Li6Fe2O7 (space group P-1, #2) by r²SCAN => mean combined spin moment of each Fe atom and the polarization it induces 3.76 μ_B
amorphous Si31Se64Te5 by r2SCAN with HSE06's shift (remark: a learned potential made the glass) => refractive index at a wavelength of 1550 nm 2.137
In6AlAs6Sb (space group R3m) by rev-vdW-DF2 (remark: doubtful: it includes the strain energy of another functional's geometry) => ΔE_f -0.18 eV/atom
Mg2CrWO6 (space group P21/c, #14) by r2SCAN+U => ΔE_f -2.52 eV/atom
CaCuMg14O16 (space group P4/mmm, #123) by r²SCAN => total magnetic moment per atom 0.03 μ_B/atom
InGaSTe2 (space group Cc, #9), -1.5% biaxial strain in the (001) plane by LDA => calculated electronic band gap 0.99 eV
SeOH2 (space group Pca21), at 4.5 GPa by rev-vdW-DF2 => electron effective mass 0.33 mₑ
PaOSI (space group R3m) by r2SCAN with spin–orbit coupling => spin-orbit-induced spin splitting in the valence band 0.00 meV, spin-splitting energy ΔE (CB) 180 meV
Ca3CoN3 (space group Cmcm, #63) by r²SCAN => average Bader volume of Ca 12.9 Å³, average Bader volume of Co 16.0 Å³, average Bader volume of N 16.8 Å³
PdSc3O6 (space group R-3, #148) by r²SCAN => Néel temperature T_N 2.3 K, mean-field ordering temperature 3.9 K, Weiss temperature θ_W -6.5 K, spin-wave bandwidth 1.1 meV, highest magnon speed 0.64 km/s, lowest magnon velocity 0.10 km/s
SrCaPt2Ga4 (space group Amm2) by r²SCAN => elastic modulus c11 94.4 GPa, elastic modulus c12 76.2 GPa, elastic modulus c13 30.1 GPa, elastic modulus c22 148 GPa, elastic modulus c23 44.1 GPa, elastic modulus c33 80.4 GPa
SmRh2 (space group Fd-3m) by HSE06+D3 => ΔE_f -0.88 eV/atom [experiment: formation enthalpy = -196.5 kJ/mol (direct synthesis calorimetry at 1273 K)]
Y4Rh2CuGa (space group P4/mmm, #123) by r²SCAN => modulus of elasticity in shear 33.1 GPa, Young's modulus of elasticity 88.8 GPa, Poisson coefficient 0.34, crystal density 6.91 g/cm^3, bulk modulus B 92.9 GPa, A_U 0.01
RhGeO4 (space group Cmmm, #65) by r²SCAN => Rh 4d projected DOS at the Fermi level (states/eV per Rh atom) 0.37, Ge 4s projected DOS at the Fermi level (states/eV per Ge atom) 0.002, Ge 4p projected DOS at the Fermi level (states/eV per Ge atom) 0.006, O 2p projected DOS at the Fermi level (states/eV per O atom) 0.095
V2MoSi6 (space group C222) by r²SCAN => Drude plasma frequency 2.18 eV, Fermi velocity v_F (rms) 2.50 ×10⁵ m/s, ρ_0λ product 30.5 ×10⁻¹⁶ Ω m², minimum plasma frequency 1.61 eV, maximum Drude plasma frequency 2.93 eV, ρλ product along the best axis 19.7 ×10⁻¹⁶ Ω m²
Ba2Zn3Al2 (space group C2/m, #12) by r²SCAN => electric field gradient V_zz at Ba -10.7 ×10²¹ V/m², asymmetry parameter η of the Ba EFG tensor 0.95, abs(C_Q) for Ba 61.0 MHz, highest ν_NQR(Ba) 34.8 MHz, electric field gradient V_zz at Al -1.54 ×10²¹ V/m², asymmetry parameter η of the Al EFG tensor 0.33
Re2O4Cl5 (space group P1, #1) by HSE06 => calculated electronic band gap 2.23 eV
Ca2CuO2Cl (space group R-3m, #166) by r²SCAN => calculated electronic band gap 3.17 eV
Gd0.5In1.5O3 (space group Ia-3, #206), random-alloy phase by r²SCAN => ΔE_f -2.29 eV/atom
tetragonal BaTiO3 (100) on top of MgF2 (100) by r2SCAN+rVV10 with HSE06 band edges => valence-band offset (BaTiO3 minus MgF2) 3.35 eV, conduction-band offset (BaTiO3 minus MgF2) -3.00 eV
BiSn5Te4 (space group I4/mmm, #139) by r2SCAN+rVV10 => electron occupation of the 5p subshell per tin atom 2.1, electron occupation of the 5s subshell per tellurium atom 1.8, Te 5s-band center vs. E_F (occupied states) -11.53 eV, electron occupation of the 5p subshell per tellurium atom 4.3, Te 5p-band center vs. E_F (occupied states) -3.07 eV
RbAgCoBr5 (space group C2/c, #15) by r2SCAN+U+rVV10 => E above hull 59 meV/atom, crystal density 4.32 g/cm^3
Yb4OCl6 (space group P63mc, #186) by r²SCAN (remark: without LO-TO splitting) => highest phonon wavenumber at q = 0 (without LO–TO splitting) 412 cm⁻¹
KY2CuS4 (space group Cmcm, #63) by r²SCAN => modulus of elasticity in shear 35 GPa, Young's modulus of elasticity 87 GPa
La4Pd2ThTe8 (space group C2, #5) by r2SCAN+rVV10 => ΔE_f -1.56 eV/atom
hcp ruthenium by PBE+D3 => volume per atom 13.4 Å³/atom [experiment: volume = 13.55 Å³/atom (diffraction)]
RbGd2CuSe4 (space group Cmcm, #63) by HSE06 => calculated smallest valence-to-conduction band separation at the same k-point 1.90 eV
TlCuThSe3 (space group Cmcm), Tl on Cu's site, in the growth that favours it most by r2SCAN+rVV10 with HSE06 band edges (remark: further charges may be stable) => formation energy (charge -4, Fermi level at VBM) 10.02 eV
Cs3Tl2InCl6 (space group C2/m, #12) by r2SCAN+rVV10 => electric field gradient V_zz at Tl 3.29 ×10²¹ V/m², asymmetry parameter η of the Tl EFG tensor 0.00, electric field gradient V_zz at In 1.12 ×10²¹ V/m², asymmetry parameter η of the In EFG tensor 0.00, abs(C_Q) for In 20.8 MHz, highest ν_NQR(In) 3.47 MHz
La8Ga2Ti2O19 (space group Pm, #6) by r2SCAN with spin–orbit coupling => r²SCAN energy gap with spin-orbit interaction 3.04 eV
Sr4Ir (space group I41/amd, #141) by r²SCAN => average Bader volume of Sr 36.7 Å³, average Bader volume of Ir 59.1 Å³
GeAsSe (space group Pnna, #52), n-type carriers by r2SCAN with spin–orbit coupling => maximum power factor divided by relaxation time at 300 K 16 ×10¹⁰ W/(m K² s), maximum power factor divided by relaxation time at 600 K 35 ×10¹⁰ W/(m K² s), maximum power factor divided by relaxation time at 900 K 43 ×10¹⁰ W/(m K² s)